Calculations on Cs2LiLaF6 (Fm-3m) with PBEsol yield a frequency of the lowest Γ-point optical mode (negative values denote imaginary frequencies) of 68.48 cm^-1, an orientationally averaged electronic relative permittivity ε$_r$,∞ of 2.498, a zero-frequency electronic refractive index (directional average) of 1.581 and a Δn (n$_e$ − n$_o$) of 0.000.
Calculations on GaAl2P2Sb (Cm) with PBEsol yield a frequency of the lowest Γ-point optical mode (negative values denote imaginary frequencies) of 71.89 cm^-1.
With r²SCAN, we obtain for TiWRuC (P63mc) a frequency of the lowest Γ-point optical mode (negative values denote imaginary frequencies) of 39.27 cm^-1.
Calculations on Ge2Si (I41/amd) (+2% biaxial strain in the (001) plane) with PBEsol yield a frequency of the lowest Γ-point optical mode (negative values denote imaginary frequencies) of 82.25 cm^-1, an isotropic average of the lattice thermal conductivity tensor at room temperature of 47.35 W m⁻¹ K⁻¹, a κ$_L$ (⊥ c, 300 K) of 54.11 W m⁻¹ K⁻¹ and a κ$_l$,avg (300 K, no isotope scattering) of 56.69 W m⁻¹ K⁻¹.
With PET-OMat-S (machine-learned potential), we obtain for AuAgIn (F$\bar{4}$3m, No. 216) a frequency of the lowest Γ-point optical mode (negative values denote imaginary frequencies) of 95.79 cm^-1.
With PBE, we obtain for hexagonal cadmium selenide (+1% [0001] uniaxial strain) a frequency of the lowest Γ-point optical mode (negative values denote imaginary frequencies) of 31.51 cm^-1.
Calculations on ditantalum boride (P$\bar{3}$m1, No. 164) with PBE yield a frequency of the lowest Γ-point optical mode (negative values denote imaginary frequencies) of 121.8 cm^-1.
Calculations on Al$_2$InGaSe$_6$ (R3, No. 146) with MACE-MPA-0 (machine-learned potential) yield a frequency of the lowest Γ-point optical mode (negative values denote imaginary frequencies) of 56.22 cm^-1.
Calculations on kotulskite (PdTe) (P63/mmc) with PBE yield a frequency of the lowest Γ-point optical mode (negative values denote imaginary frequencies) of 80.20 cm^-1.
Calculations on CaGaGeH (P3m1, No. 156) (+1% biaxial strain parallel to (0001)) with r²SCAN yield a frequency of the lowest Γ-point optical mode (negative values denote imaginary frequencies) of 138.8 cm^-1.
With PET-OMAD-S (machine-learned potential), we obtain for VPt2Si3 (Pmc21) a frequency of the lowest Γ-point optical mode (negative values denote imaginary frequencies) of 59.91 cm^-1.
With PBEsol, we obtain for RbNbSe$_3$ (Amm2, No. 38) a frequency of the lowest Γ-point optical mode (negative values denote imaginary frequencies) of 54.73 cm^-1.
Calculations on ordered Ta$_{0.5}$Nb$_{0.5}$Al (Fm$\bar{3}$m, No. 225) (lattice parameters set to TaNbMo$_2$ values) with PBEsol yield a frequency of the lowest Γ-point optical mode (negative values denote imaginary frequencies) of 109.3 cm^-1.
Calculations on B2 cobalt aluminide (Pm$\bar{3}$m, No. 221) (+1.5% [110] uniaxial strain) with PBE yield a frequency of the lowest Γ-point optical mode (negative values denote imaginary frequencies) of 314.5 cm^-1.
Calculations on wurtzite magnesium sulphide with AM05 yield a frequency of the lowest Γ-point optical mode (negative values denote imaginary frequencies) of 87.46 cm^-1.
With PBEsol, we obtain for zinc-blende InP (F-43m) (-1.5% biaxial strain in the (001) plane) a frequency of the lowest Γ-point optical mode (negative values denote imaginary frequencies) of 299.0 cm^-1, an isotropic average of the lattice thermal conductivity tensor at room temperature of 64.66 W m⁻¹ K⁻¹, a κ$_L$ (⊥ c, 300 K) of 63.18 W m⁻¹ K⁻¹, a lattice contribution to the c-axis thermal conductivity at room temperature of 67.63 W m⁻¹ K⁻¹ and a κ$_l$,avg (300 K, no isotope scattering) of 65.41 W m⁻¹ K⁻¹. Experiment gives unstrained InP (F-43m) a thermal conductivity of 68 W/(m K) (300 K, handbook value). Experiment gives unstrained InP (cubic, F-43m) a thermal conductivity of 68 W/(m K) (300 K). Experiment gives unstrained InP (zincblende, F-43m) a thermal conductivity of 0.7 W/(cm K) (300 K).
With PBEsol, we obtain for Nowotny–Juza lithium zinc nitride (+3% biaxial strain parallel to (111)) a frequency of the lowest Γ-point optical mode (negative values denote imaginary frequencies) of 288.6 cm^-1, an isotropic average of the lattice thermal conductivity tensor at room temperature of 10.13 W m⁻¹ K⁻¹, a κ$_L$ (⊥ c, 300 K) of 9.692 W m⁻¹ K⁻¹, a lattice contribution to the c-axis thermal conductivity at room temperature of 11.01 W m⁻¹ K⁻¹ and a κ$_l$,avg (300 K, no isotope scattering) of 11.04 W m⁻¹ K⁻¹.
With MACE-MPA-0 (machine-learned potential), we obtain for TiNbN2 (P-6m2) a frequency of the lowest Γ-point optical mode (negative values denote imaginary frequencies) of 203.6 cm^-1.
With PBEsol, we obtain for ZrNb$_2$CN$_2$ (I4/mmm, No. 139) a frequency of the lowest Γ-point optical mode (negative values denote imaginary frequencies) of 135.9 cm^-1.
With PBEsol, we obtain for Cr3Si-type V$_3$Au a frequency of the lowest Γ-point optical mode (negative values denote imaginary frequencies) of 86.31 cm^-1.
Calculations on TaW$_3$ (Pm$\bar{3}$m, No. 221) with EAM (force field) yield a frequency of the lowest Γ-point optical mode (negative values denote imaginary frequencies) of 116.3 cm^-1.
With r²SCAN, we obtain for cesium hexaiodotellurate (Fm$\bar{3}$m, No. 225) (0.5 GPa) a frequency of the lowest Γ-point optical mode (negative values denote imaginary frequencies) of 15.50 cm^-1.
With PBEsol, we obtain for purple gold (AuAl$_2$) (+1.6% biaxial strain in (110), no Poisson relaxation) a frequency of the lowest Γ-point optical mode (negative values denote imaginary frequencies) of 211.4 cm^-1, a λ$_e$-ph of 0.346 and an average distance an electron travels between collisions at room temperature of 17.75 nm.
With r²SCAN, we obtain for TaMoC2 (P-3m1) a frequency of the lowest Γ-point optical mode (negative values denote imaginary frequencies) of 141.2 cm^-1.
Calculations on fluorite-type CoSi2 (Fm-3m) (at 10 GPa) with PBE yield a frequency of the lowest Γ-point optical mode (negative values denote imaginary frequencies) of 358.0 cm^-1.
With PBE, we obtain for AlBP$_2$ (P$\bar{4}$m2, No. 115) (-2.25% biaxial strain in (110), no Poisson relaxation) a frequency of the lowest Γ-point optical mode (negative values denote imaginary frequencies) of 177.8 cm^-1.
With PBEsol, we obtain for lanthanum hexaboride (Pm$\bar{3}$m, No. 221) a frequency of the lowest Γ-point optical mode (negative values denote imaginary frequencies) of 185.3 cm^-1.
Calculations on ordered Cd$_{0.5}$Zn$_{0.5}$O (P3m1, No. 156) (+2.4% biaxial strain parallel to (0001)) with PBE yield a frequency of the lowest Γ-point optical mode (negative values denote imaginary frequencies) of 85.56 cm^-1.
With PET-OMat-S (machine-learned potential), we obtain for AgCuGe2 (P-3m1) a frequency of the lowest Γ-point optical mode (negative values denote imaginary frequencies) of 63.83 cm^-1.
With PET-OMat-S (machine-learned potential), we obtain for Pb$_4$CdSTe$_4$ (R3m, No. 160) a frequency of the lowest Γ-point optical mode (negative values denote imaginary frequencies) of 19.92 cm^-1.
With non-SCC DFTB (tight binding), we obtain for w-boron nitride (+2% biaxial strain in (10$\bar{1}$0), no Poisson relaxation) a frequency of the lowest Γ-point optical mode (negative values denote imaginary frequencies) of 446.0 cm^-1.
With r²SCAN, we obtain for TiW$_3$Al$_2$C$_2$ (P3m1, No. 156) a frequency of the lowest Γ-point optical mode (negative values denote imaginary frequencies) of 65.50 cm^-1.